First-principles data

formula  space group  system  method  result  measured
Pd8Se  P-62m, no. 189  -  r²SCAN  permittivity at 633 nm (ε1) -11; permittivity at 633 nm (ε2) 20  -
Ti5VC6  C2/m, no. 12  O interstitial (O_{i})  r²SCAN  change of the cell's net moment with one O atom added 0.00 μB  -
Sr3Y(BO3)3  R-3, no. 148  CB electrons  HSE06+SOC  highest power factor over relaxation time (300 K) 3.0 ×10¹⁰ W/(m K² s); highest power factor over relaxation time (600 K) 7.9 ×10¹⁰ W/(m K² s); highest power factor over relaxation time (900 K) 13 ×10¹⁰ W/(m K² s)  -
LiTaTeO6  R3  -  r²SCAN shifted to the HSE06 gap  refractive index at 589 nm (across c) 2.05; refractive index at 589 nm (along c) 2.07  -
Ca3AlP3  Cmce  -  r²SCAN  bulk modulus 59 GPa  -
Nb2Mn4Al3C3  C2/c, no. 15  -  r²SCAN  mean Bader charge (Nb) 1.31 e; mean Bader charge (Mn) 0.15 e; mean Bader charge (Al) 0.45 e; mean Bader charge (C) -1.53 e  -
SrYNiTe3  C2/m, no. 12  -  HSE06  theoretical band gap 0.84 eV  -
CaPaMo2O8  I-4, no. 82  -  r²SCAN+U  magnetisation 0.24 T  -
antifluorite Na2O  -  -  BLYP  lattice constant a 5.612 Å  a = 5.55 Å (295 K)
alpha-P3N5  C2/c, no. 15  at 600 kelvin  r²SCAN  median free path (heat carriers) 2.9 nm; median speed (heat carriers) 4.1 km/s; median lifetime (heat carriers) 0.76 ps  -
Ba12SrAu7  R-3, no. 148  -  r²SCAN  formation energy -0.57 eV/atom  -
CaY2ZrO6  R3  Li on Ca's site  r²SCAN with HSE06 band edges  transition level above valence band (0/-1) 1.14 eV; transition level below conduction band (0/-1) 5.09 eV  -
NbFeCoSi  F-43m, no. 216  -  HSE06  lowest optical phonon at the zone centre (negative if imaginary) 217.7 cm⁻¹  -
LiAgMn2Br6  R3  -  r²SCAN+U+rVV10  formation energy -1.15 eV/atom  -
AgF3  Im-3, no. 204  -  r²SCAN  theoretical band gap 0.54 eV  -
ordered inverse spinel Mg2TiO4  -  -  r²SCAN  depth of the self-trapped hole's level 2.24 eV; hole self-trapping energy 0.76 eV  -
Zn2MnS3  Imm2, no. 44  -  r²SCAN  magnetic moment 0.00 μB/atom  -
LiCeZrN3  P2_1/m, no. 11  -  r²SCAN  field gradient Vzz (Zr) 8.12 ×10²¹ V/m²; field gradient's asymmetry (Zr) 0.15; quadrupole coupling size (Zr) 34.6 MHz; highest NQR line (Zr) 10.3 MHz  -
Ca3SnSi2O9  P21/c  -  HSE06  theoretical least direct gap 5.51 eV; theoretical band gap with spin-orbit coupling 5.48 eV; theoretical least direct gap with spin-orbit coupling 5.51 eV  -
CuB3S4  C2/m, no. 12  temperature: 300  r²SCAN  lattice thermal conductivity along c at 300 K by the Boltzmann equation in r2SCAN 2.88 W/(m K)  -
NiSeO3 (0 0 1)  Pnma, no. 62  top layer O, then 2 O  r²SCAN+U  empty surface states below conduction bottom 0.27 eV; tensile surface stress averaged over directions 0.0 N/m  -
C4H6CaN6O8P2  P21/c  -  r²SCAN+rVV10  vibrational free energy (50 K) 166 meV/atom; vibrational free energy (100 K) 164 meV/atom; vibrational free energy (200 K) 157 meV/atom; vibrational free energy (298 K) 146 meV/atom; vibrational free energy (600 K) 88 meV/atom; vibrational free energy (1000 K) -30 meV/atom  -
MnCo  Pmma, no. 51  -  PBEsol  volume 10.0 Å³/atom  -
GaSb(110) [F-43m]/Sc2Se3(001) [Fddd]  -  -  r²SCAN+rVV10 with HSE06 band edges  valence offset (film less substrate) 1.00 eV; conduction offset (film less substrate) 0.369 eV  -